DFT results

BO3Sb (space group P2_1/c), at 600 K by r2SCAN+rVV10 → heat-carrier mean free path (median) 3.3 nm, median heat-carrier speed 2.3 km/s, median lifetime of heat-carrying phonons 1.7 ps
P3Sr (space group C2/m) by r2SCAN meta-GGA → average on-site harmonic force constant for strontium 67 N/m, average on-site harmonic force constant for phosphorus 169 N/m
La3NOS2 (space group C2/m), at 600 K by r2SCAN meta-GGA → a-axis κph within one 100 nm crystallite 1.8 W/mK, b-axis κph within one 100 nm crystallite 2.7 W/mK, lattice thermal conductivity along the c axis within a single 100 nm grain 1.2 W/mK
AlAs2In3Sb2 (space group P3m1) by r2SCAN+D3(BJ) (remark: doubtful: it includes the strain energy of another functional's geometry) → E_form -0.27 eV/atom
CaO4Ru (space group P-1) by r2SCAN meta-GGA → band-gap shift per unit pressure -5.6 meV/GPa, calculated band gap volume deformation potential 0.45 eV, calculated logarithmic volume derivative of the minimum direct bandgap 0.34 eV, d(log moment)/d(log volume) 0.13, K 80.1 GPa
rhombohedral FeLaO3, at 5 GPa by DFT-LDA → electronic density of states near the Fermi level (within about 0.2 eV) 0.661 states/eV per atom, spin polarisation in the vicinity of the Fermi level -68.73 %, maximum site-projected spin moment 2.594 μB [observed: FeLaO3 (orthorhombic perovskite, Pnma) at ambient pressure: ordered moment 3.9 μB (for Fe)]
xenotime O4PTb, S-on-O substitution (SO) by r2SCAN with HSE06 band edges (remark: further charges may be stable) → ZPL energy for electron capture by the +2 charge state 6.34 eV, reorganisation energy λ for electron capture by a centre of charge +2 2.96 eV, mean phonon energy ħω for electron capture at q = +2 67 meV, S (Huang–Rhys, lower bound) for e⁻ capture at q = +2 44.2, classical barrier for nonradiative electron capture in the +2 charge state 0.97 eV, photoluminescence peak energy for radiative recombination of a conduction-band electron with the defect in charge state +2 3.38 eV
Cl8MnNp2 (space group C2/m) by r2SCAN+U+rVV10 shifted to the HSE06 gap → static refractive index n(0) 1.89, high-frequency dielectric constant ε∞ 3.56, index of refraction at 589 nm 1.93, long-wavelength birefringence 0.140, birefringence (λ = 589 nm) 0.174, Abbe number 25
tantalite-(Mn) (MnO6Ta2) by r2SCAN+U → electric field gradient (EFG) Vzz at manganese nuclei 1.35 ×10²¹ V/m², Mn-site field-gradient asymmetry parameter 0.83, absolute value of the nuclear quadrupole coupling constant of manganese 10.8 MHz, position of the highest-frequency peak in the manganese NQR spectrum 2.93 MHz, electric field gradient (EFG) Vzz at tantalum nuclei 14.1 ×10²¹ V/m², Ta-site field-gradient asymmetry parameter 0.44
Cs3Ca2SnCl9 (space group P-3m1) by r2SCAN+rVV10 shifted to the HSE06 gap → refractive index for 589 nm light polarised normal to the c axis 1.78, index of refraction along c at a wavelength of 589 nm 1.79
FePd2Ti (space group P4/mmm) by r2SCAN meta-GGA → d(log moment)/d(log volume) 0.97, K 172 GPa
Ag2CdSiSe2S2 (space group C2), Cd vacancy by HSE06 hybrid DFT (remark: further charges may be stable) → (0/2-) charge transition level above the VBM 0.56 eV, (0/2-) charge transition level below the CBM 1.16 eV